Simulation summary

Q: What does GGA-PBE give for ordered Cs₀.₂₅Rb₀.₇₅Au (No. 221)?
A: The calculated minimum vertical gap between the valence and conduction bands is 2.15 eV.

Task: estimate the HSE06 result for LaCa₃As₃ (No. 161).
Answer: calculated bandgap 1.06 eV

Q: What does PET-MAD-S 1.6 (machine-learned potential) give for AlB2-type NbB2 (P6/mmm) (+1% uniaxial strain along [11-20])?
A: The lowest Γ-point phonon frequency excluding acoustic modes (imaginary reported as negative) is 391.2 1/cm.

Task: estimate the GGA-PBE result for La4SbSe2S (I4/mmm).
Answer: D_calc 6.11 g/cm^3, energy above the lowest-energy combination of other phases 31 meV per atom, cohesive energy 5.32 eV atom⁻¹ and total DOS at the Fermi energy 0.58 per eV per atom

Q: What does r²SCAN give for MnCuNaTe₂ (No. 156)?
A: The ΔHf is -0.61 eV atom⁻¹.

Task: estimate the PBEsol+DMFT at 600 K, paramagnetic result for sodium ferrate (Na₂FeO₄) (No. 227) (double counting: following, kelvin: 600).
Answer: paramagnetic bandgap Eg calculated with DMFT 0.8 eV, DMFT long-time local moment along one axis in the paramagnetic state, maximum over sites 1.6 μB and maximum instantaneous local moment along a single axis (DMFT) 2.20 μB

Q: What does GGA-PBE give for ordered CsAuI₁.₅Cl₁.₅ (No. 42)?
A: The atomic volume is 40.0 Å3/atom.

Task: estimate the GGA-PBEsol result for a film, in (010) orientation, of Cu₂Ni (about 7 Å thick, with Ag for the outermost Cu).
Answer: largest local spin magnetic moment μ_spin 0.000 μB

Experimentally, unstrained Mg2Si (Fm-3m) has a shear modulus of 47.6 GPa (single crystal, isotropic average of measured single-crystal elastic constants) and a Poisson's ratio of 0.18. Experimentally, unstrained Mg2Si (antifluorite, Fm-3m) has a Young's modulus of 120 GPa.
Q: What does GGA-PBEsol give for cubic magnesium silicide (+1.5% uniaxial strain along [001])?
A: The isotropic shear modulus μ (Hill approximation) is 45.81 GPa, the isotropic Young's modulus in the Voigt–Reuss–Hill (VRH) scheme is 107.1 GPa, the E_strained − E_unstrained is 1.620 meV per atom, the tension-positive uniaxial stress is 1.637 GPa, the Hill-averaged Poisson ratio is 0.169 and the isotropic aggregate VP is 7.592 km s⁻¹.

Q: What does LDA give for 4H-Ag (P63/mmc) (-4.5% biaxial strain in the (0001) plane)?
A: The electronic DOS in a window of about ±0.2 eV centered on the Fermi energy is 0.253 states/eV per atom, the average Fermi velocity is 14.28 10⁵ m/s and the mean in-plane stress σ∥ (positive = tensile) is -16.72 GPa.

Task: estimate the r²SCAN result for RhEuGeH (No. 129).
Answer: ΔHf -0.83 eV atom⁻¹

Q: What does r²SCAN give for IrAgBa₂O₆ (No. 87)?
A: The magnetic moment is 0.00 Bohr magnetons per atom.